Calculated properties

With PET-OMat, we obtain for NaDyPb2 (P4/mmm) a rise of pressure for each kelvin at fixed volume and 300 K by a learned potential of 3.14 MPa/K.

Calculations on a 2D sheet of chromium diselenide (CrSe$_{2}$) (bilayer, 180° twist, Se on top of Se) with r²SCAN+rVV10 yield a density of states within about 0.2 eV of the Fermi level of 0.596 states/eV per atom, a spin polarisation near the Fermi level of 71.68 %, a largest spin moment on one atom of 2.632 μB and a binding energy of the two layers of 0.218 J/m².

With GGA-PBE, we obtain for zircon-type yttrium(III) phosphate a mean electron effective mass of 1.64 electron masses.

When CaSe (Fm-3m) at ambient pressure is measured, the highest zone-centre phonon is 168 cm⁻¹ (single crystal, infrared reflection). With PBE+D3(BJ), we obtain for NaCl-type calcium monoselenide (at 4 gigapascals) (remark: without LO-TO splitting) a highest zone-center phonon frequency of 212 cm⁻¹.

Calculations on hexagonal intermetallic Ti$_{2}$Ga (P6$_{3}$/mmc) (biaxially strained by -3% in the (0001) plane) with GGA-PBEsol yield a resistivity from phonons at 300 K (in the basal plane) of 62.42 μΩ cm, a resistivity from phonons at 300 K (along c) of 34.99 μΩ cm, an electron-phonon coupling constant λ of 0.498 and an electrons' mean free path at 300 K of 2.585 nm.

With r²SCANh, we obtain for orthorhombic BiBrO$_{2}$Pd (Cmcm) a calculated least direct gap of 2.27 eV, a density of 7.62 g/cm³ and an energy above competing phases of 131 meV/atom.

Calculations on tetragonal CGeSi$_{2}$ (I$\bar{4}$2d) (biaxially strained by -0.75% in the (100) plane) with GGA-PBEsol yield a lowest optical phonon at the zone centre (negative if imaginary) of 142.7 cm⁻¹.

Calculations on B3 beryllium monosulfide (uniaxially strained by +1% along [110]) with PET-OMAD-S (machine-learned potential) yield a volume of 14.2 Å³ per atom.